Computed values

We ran r2SCAN on monoclinic ordered Al0.5Sc0.5N (C2/m) (+3% biaxial strain in the (100) plane) and found that its cell volume per atom is 10 Å³ per atom.

We ran PBEsol on tetragonal Ag1 Al1 Ta1 (I4mm) and found that its electrical resistivity at 300 K is 29 μΩ·cm.

When tetragonal As2 Mg1 P2 (P4_12_12) is calculated with r2SCAN+rVV10, the density is 3.68 g/cm³, the signed distance to the hull of all other phases (positive above) is 34 meV per atom and the cohesion energy is 3.32 eV atom⁻¹.

We ran HSE06 on rhombohedral Cd3 Hg4 Se2 Te5 (R3m) (on the lattice of Hg4Zn3Se2Te5) and found that its calculated bandgap is 0.2 eV.

When tetragonal Hf1 Mg1 Y2 (P4/mmm) is calculated with r2SCAN, the position of the reflectivity dip is 690 nm and the reflectivity at the dip is 54 %.

When tetragonal Fe1 Ni4 Zn3 (P4/mmm) is calculated with PBEsol+SOC, the average DOS within approximately ±0.2 eV of the Fermi level is 0.537 states/eV per atom, the largest local spin magnetic moment μ_spin is 2.564 Bohr magnetons and the largest orbital moment magnitude on any atom is 0.062 Bohr magnetons.

When orthorhombic Ge1 S1 Se1 (Pmmn) is calculated with r2SCAN+D4, the net magnetization is 0.0 μB per atom.

When a hydrogen interstitial defect (H_i) in orthorhombic N2 S3 Y4 (Pnnm) (in the growth that favours it most) is calculated with r2SCAN with HSE06 band edges, the formation energy with the Fermi level at midgap is 0.02 eV.

We ran PET-OMat-S (machine-learned potential) on monoclinic Ag5 Cu1 Sb2 Sn2 (Pm) and found that its cell volume per atom is 21 Å³ per atom.

We ran r2SCAN+U on NiMoO3 (R3c) and found that its net magnetization is 0.0 μB per atom.

When P63mc ZnO(11-20) on Pna21 CdP2(100) is calculated with r2SCAN+rVV10 with HSE06 band edges, the ΔE_v (ZnO relative to CdP2) is -1.77 eV and the ΔE_c (ZnO relative to CdP2) is -1.36 eV.

We ran LDA on tetragonal SrTiO3 (I4/mcm) (+3.6% shear strain between [110] and [001]) and found that its strain energy per atom is 5.045 meV per atom and its τ is 4.060 GPa.

When akimotoite (MgSiO3) (R-3) is calculated with r2SCANh, the rigidity modulus μ of the isotropic aggregate is 138 GPa, the Young's modulus (isotropic average) is 342 GPa, the polycrystalline Poisson's ratio ν is 0.239, the elastic constant C11 is 478 GPa, the elastic constant C12 is 157 GPa and the elastic constant C13 is 83.9 GPa. As measured, it has a shear modulus of 132 GPa (akimotoite), a Poisson's ratio of 0.24 (akimotoite), a C11 of 472 GPa (ilmenite structure, 298 K), a C12 of 153 GPa (single crystal, Brillouin spectroscopy at room conditions) and a C13 of 70 GPa (ilmenite, single crystal). As measured, MgSiO3 (phase not stated) has a Young's modulus of 90 GPa (ceramic).

We ran r2SCAN + SOC on cubic Ba4 Bi3 Na1 O12 (Im-3m) (remark: The undoped crystal's own electrons and holes change the coefficient by 10 μV/K or more up to 10¹⁸ per cm³ at 900 K, and the second set's often at heavier doping and lower temperature too. Those values hang on the gap, and on giving electrons and holes the same relaxation time. r2SCAN usually makes a gap too narrow. HSE06 gives these bands a gap of 2.13 eV) and found that its intrinsic Seebeck coefficient at 900 K with DOS scattering is -596 uV/K.

We ran r2SCAN on tetragonal Al6 As7 Ga1 (I-4m2) and found that its density is 3.921 g/cm³, its average nearest-neighbour interatomic distance is 2.458 Å, its unit-cell edge length a is 4.017 Å, its length of lattice vector c is 39.68 Å and its ⟨d_NN⟩ (As site, 4-fold coordination) is 2.458 Å.

When interstitial H in Li2CdSnS4 (Pmn21) (in the growth that favours it most) is calculated with r2SCAN with HSE06 band edges, the E_form at the VBM (q = +1) is -0.40 eV and the E_form at the VBM (q = -1) is 4.44 eV.

We ran r2SCAN on rhombohedral Hf4 S8 Sr1 (R-3m) and found that its Drude plasma frequency is 2.94 eV, its r.m.s. Fermi speed is 5.03 ×10⁵ m/s, its ρ_0λ product is 29.3 ×10⁻¹⁶ Ω m², its smallest principal plasma frequency is 0.94 eV, its ħω_p (max) is 3.54 eV and its resistivity × MFP along the best axis is 20.3 ×10⁻¹⁶ Ω m².

When tetragonal Mg3 Pt12 Si1 (P4/mmm) is calculated with r2SCAN, the calculated bandgap is 0.0 eV.

We ran HSE06 on Rb3ZnO3 (C2/m) and found that its magnitude of the largest O magnetic moment within atomic spheres is 0.41 Bohr magnetons.

We ran HSE06 on orthorhombic Au1 Pb4 Rb3 (Pmmn) and found that its calculated bandgap is 0.7 eV.

When monoclinic Cr2 F8 Mn1 Zn1 (C2/m) is calculated with r2SCAN+U, the incompressibility is 93 GPa.

We ran r2SCAN on monoclinic Co1 Ge3 Y2 (Cm) and found that its mean imaginary part of the interband dielectric function from 800 to 2500 nm is 36.

When monoclinic Ag1 Br6 Na1 V1 (C2) is calculated with r2SCAN+U+rVV10 shifted to the HSE06 gap, the 589 nm refractive index along an indicatrix axis inclined at 33° to a is 1.77, the index of refraction along b at a wavelength of 589 nm is 2.32 and the n(589 nm) at 36° from c is 2.70.

We ran r2SCAN+rVV10 shifted to the HSE06 gap on Tl2AgIrCl6 (Fm-3m) and found that its long-wavelength index of refraction is 2.21, its optical permittivity ε_opt is 4.88, its refractive index at 589 nm is 2.31, its direct absorption edge (α = 1 μm⁻¹) is 3.82 eV, its calculated E_onset − E_g is 1.62 eV and its direct absorption edge (α = 10 μm⁻¹) is 4.05 eV.

When trigonal Bi2 Mg1 Rh1 (P-3m1) is calculated with r2SCAN, the Fermi-level density of states g(E_F) in the presence of SOC is 0.42 per eV per atom.

We ran r2SCAN on orthorhombic Co1 Ge1 O1 Se1 (Pca2_1) and found that its Ge quadrupolar coupling constant C_Q (absolute value) is 54.8 MHz, its frequency of the uppermost Ge NQR line is 8.78 MHz, its electric field gradient (EFG) V_zz at oxygen nuclei is -8.74 ×10²¹ V/m², its electric field gradient asymmetry η at the oxygen nucleus is 0.68, its O quadrupolar coupling constant C_Q (absolute value) is 5.41 MHz and its frequency of the uppermost O NQR line is 1.51 MHz.

We ran r2SCAN+rVV10 on monoclinic Cl8 Pb3 Rb2 (C2/m) and found that its chlorine 3p band centre (filled states only, valence band top at zero) is -1.58 eV.

We ran r2SCAN on Nb2Rh3In2 (R-3m) and found that its interband imaginary permittivity ε″ at 0.5 eV is 46, its interband imaginary permittivity ε″ at 0.75 eV is 43, its interband imaginary permittivity ε″ at 1 eV is 33, its interband imaginary permittivity ε″ at 1.25 eV is 25, its interband imaginary permittivity ε″ at 1.5 eV is 22 and its interband imaginary permittivity ε″ at 2 eV is 19.

When Y2PCl2 (P-3m1) is calculated with r2SCAN+rVV10, the electric field gradient (EFG) V_zz at yttrium nuclei is 1.00 ×10²¹ V/m², the electric field gradient asymmetry η at the yttrium nucleus is 0.00, the electric field gradient (EFG) V_zz at phosphorus nuclei is 0.44 ×10²¹ V/m², the electric field gradient asymmetry η at the phosphorus nucleus is 0.00, the electric field gradient (EFG) V_zz at chlorine nuclei is -1.27 ×10²¹ V/m² and the electric field gradient asymmetry η at the chlorine nucleus is 0.00.

We ran r2SCAN+U on monoclinic As2 Co1 O7 Sr1 (P2_1/c) (at 600 K) and found that its lattice contribution to the thermal conductivity parallel to a is 1.5 W/(m K), its lattice thermal conductivity along the b axis is 1.5 W/(m K) and its LTC along the c-axis is 1.4 W/(m K).

When orthorhombic La1 Sr1 Zn4 (Imm2) is calculated with r2SCAN, the elastic modulus c11 is 102 GPa, the elastic modulus c12 is 26.6 GPa, the elastic modulus c13 is 40.6 GPa, the elastic modulus c22 is 56.9 GPa, the elastic modulus c23 is 21.8 GPa and the elastic modulus c33 is 60.3 GPa.

When triclinic NaCo2(SO3)2(OH)·H2O (P-1) is calculated with r2SCAN+U+rVV10, the incompressibility is 52 GPa.